DFT results

HfOS (space group P213), Fe on Hf's site
functional: r²SCAN with HSE06 band edges
zero phonon line (hole capture at charge -2): 2.42 eV
relaxation energy (hole capture at charge -2): 0.41 eV
mean phonon energy (hole capture at charge -2): 50 meV
lower bound on the Huang Rhys factor (hole capture at charge -2): 8.2
classical barrier to nonradiative capture (hole capture at charge -2): 2.49 eV
emission peak if radiative (hole capture at charge -2): 2.01 eV

Zn4InSn (space group F-43m)
functional: r2SCAN
nearest neighbours (Zn–Zn): 2.68 Å
nearest neighbours (Zn–In): 3.16 Å
nearest neighbours (Zn–Sn): 3.16 Å

orthorhombic strontium cerate
functional: r2SCAN
rms displacement at 298 K (Sr, a): 0.087 Å
rms displacement at 298 K (Sr, b): 0.102 Å
rms displacement at 298 K (Sr, c): 0.091 Å
rms displacement at 298 K (Ce, a): 0.064 Å
rms displacement at 298 K (Ce, b): 0.066 Å
rms displacement at 298 K (Ce, c): 0.066 Å

Ag(110) (Fm-3m)/Bi$_{12}$SiO$_{20}$(110) (I23) Schottky contact
functional: r²SCAN+rVV10 with HSE06 band edges
remark: this method failed a lab check: a barrier's change between two metals on one substrate
electron barrier: 0.717 eV
hole barrier: 2.65 eV

Fr$_{3}$Cm(PO$_{4}$)$_{2}$ (space group P-3m1, trigonal)
functional: r2SCAN
hole mass (in the ab plane): 8.1 m_e
hole mass (along c): 35 m_e

a-Hf$_{0.51}$Zr$_{0.49}$O$_{1.854}$N$_{0.098}$
functional: r²SCAN with HSE06's shift
remark: a learned potential made the glass
calculated Tauc gap: 4.404 eV
refractive index at 633 nm: 2.205

CsKLi2ZrS4 (space group P2)
functional: PBEsol
volume: 26.8 Å³ per atom

CsDyCdTe$_{3}$ (space group Cmcm, orthorhombic), at 300 kelvin
functional: r²SCAN+rVV10
median speed (heat carriers along the worst direction): 0.70 km/s
median lifetime (heat carriers along the worst direction): 15 ps

bismuth disulfide(100) slab (space group P2$_{1}$, monoclinic), S-terminated, with S and BiS beneath
functional: r²SCAN+rVV10
outer atoms move out from slab middle (S): -0.10 Å

HfIr$_{3}$(110) (Pm-3m)/CdO(100) (Fm-3m) stack
functional: r²SCAN+rVV10
shortest distance across: 2.04 Å
interface dipole: 0.432 eV

Ti$_{8}$CoCu$_{3}$ (space group P4/mmm, tetragonal)
functional: r2SCAN
states at the Fermi level per eV per atom of its element (Ti 3d): 0.50
states at the Fermi level per eV per atom of its element (Co 3d): 0.32
states at the Fermi level per eV per atom of its element (Cu 3d): 0.070

BeZnGe$_{2}$As$_{4}$ (space group I-42m, tetragonal)
functional: r2SCAN
rms displacement along one axis at 0 K (Be): 0.067 Å
rms displacement along one axis at 0 K (Zn): 0.045 Å
rms displacement along one axis at 0 K (Ge): 0.040 Å
rms displacement along one axis at 0 K (As): 0.040 Å

Sc4Pd3Au (space group R-3m)
functional: r2SCAN
states at the Fermi level per eV per atom of its element (Sc 3d): 0.68
states at the Fermi level per eV per atom of its element (Pd 4d): 0.19
states at the Fermi level per eV per atom of its element (Au 5d): 0.089

As2O5 (space group P212121)
functional: optB88-vdW
lattice constant a: 4.701 Å
lattice constant b: 8.507 Å
lattice constant c: 8.786 Å
experimental value: a = 4.626, b = 8.45, c = 8.646 Å (diffraction, on the paper's own axes)

Ag8Au3 (space group C2/m), (113) surface
functional: r2SCAN
surface energy: 0.92 J/m²

Mg$_{2}$CuGa (space group Cmcm, orthorhombic)
functional: r2SCAN
unscreened plasma energy of free electrons: 5.79 eV
least unscreened plasma energy over polarisations: 3.43 eV
lowest plasmon: 13.07 eV
plasmonic quality −ε1/ε2 at 633 nm: 0.52
sunlight absorbed by an opaque piece: 27 %
daylight through a 10 nm film: 17 %

SrCO3 (space group P21/m)
functional: r2SCAN
elastic constant (C46): 6.4 GPa

ZnGeAs$_{2}$(110) (I-42d) grown on CdSnP$_{2}$(110) (I-42d)
functional: r²SCAN+rVV10 with dielectric-dependent hybrid r²SCAN band edges
remark: not checked against measurements
valence offset (film less substrate): 0.43 eV
conduction offset (film less substrate): 0.12 eV

Y$_{2}$Pd$_{5}$Ga$_{5}$ (space group Pmmm, orthorhombic)
functional: r2SCAN
resistivity times mean free path along worst axis: 14.7 ×10⁻¹⁶ Ω m²

a-Ti$_{33.33}$O$_{66.67}$, H-on-O substitution, averaged over sites
functional: HSE06
remark: this method failed its lab check; a learned potential made the glass; the carrier often lies away from the defect
transition level above valence band (0/-1): 3.46 eV
transition level below conduction band (0/-1): 0.78 eV
transition level above valence band (+1/-1): 3.55 eV
transition level below conduction band (+1/-1): 0.69 eV

Sr$_{2}$CaNi$_{7}$B$_{2}$ (space group R-3m, rhombohedral)
functional: r2SCAN
elastic constant (C11): 177 GPa
elastic constant (C12): 68.3 GPa
elastic constant (C13): 60.8 GPa
elastic constant (C33): 175 GPa
elastic constant (C44): 41.2 GPa
elastic constant (C14): 7.0 GPa

CuScZrS$_{4}$ (space group Imma, orthorhombic)
functional: r2SCAN
electrons per atom (filled shells, Cu 3d): 9.7
band centre from the valence band top (filled shells, Cu 3d): -1.61 eV
electrons per atom (filled shells, Sc 3d): 1.6
electrons per atom (filled shells, Zr 4d): 2.6
electrons per atom (filled shells, S 3p): 4.8
band centre from the valence band top (filled shells, S 3p): -3.28 eV

V2MnRh9 (space group P4/mmm)
functional: r2SCAN
magnetic moment: 0.00 μB per atom

Zr$_{4}$RhGe(100) slab (space group I422, tetragonal), 9.8-Å-thick slab
functional: r2SCAN
calculated band gap: 0.00 eV

Na$_{3}$SmBr$_{6}$ (space group R-3, rhombohedral), positive charge carriers (holes)
functional: HSE06
highest power factor over relaxation time (300 K): 15 ×10¹⁰ W/(m K² s)
highest power factor over relaxation time (600 K): 20 ×10¹⁰ W/(m K² s)
highest power factor over relaxation time (900 K): 22 ×10¹⁰ W/(m K² s)

CoGaIO$_{6}$ (space group P-31c, trigonal)
functional: r2SCAN
mean spins with what they induce (Co): 3 μB

Chevrel-phase SmMo$_{6}$Se$_{8}$
functional: r2SCAN
plasma frequency: 1.22 eV
rms Fermi velocity: 1.45 ×10⁵ m/s
resistivity times mean free path: 52.0 ×10⁻¹⁶ Ω m²
lowest plasma frequency: 0.86 eV
highest plasma frequency: 1.72 eV
resistivity times mean free path along best axis: 26.5 ×10⁻¹⁶ Ω m²

Sr2MnSnCl8 (space group P2/m)
functional: r²SCAN+U+rVV10
mean spins with what they induce (Mn): 5 μB

SnGeF$_{6}$ (space group R-3, rhombohedral)
functional: r²SCAN+rVV10
density: 5.26 g/cm³
energy above competing phases: 24 meV/atom
cohesive energy: 4.18 eV/atom

silver(II) hexafluoroantimonate (space group P-1, triclinic)
functional: r²SCAN+D3(BJ)
remark: doubtful: two programs disagree under rVV10
lattice constant a: 5.079 Å
experimental value: a = 5.224, b = 5.467, c = 8.779 Å (single crystal, single-crystal X-ray diffraction, on the paper's own axes)

Ca$_{2}$Ni$_{4}$RhAs$_{3}$ (space group P-4m2, tetragonal)
functional: r2SCAN
field gradient Vzz (Ca): -0.67 ×10²¹ V/m²
field gradient's asymmetry (Ca): 0.50
quadrupole coupling size (Ca): 0.664 MHz
highest NQR line (Ca): 0.139 MHz
field gradient Vzz (Rh): 1.87 ×10²¹ V/m²
field gradient's asymmetry (Rh): 0.00

BaMnRhAs$_{2}$ (space group I-4m2, tetragonal)
functional: r2SCAN
resistivity times mean free path along worst axis: 49.7 ×10⁻¹⁶ Ω m²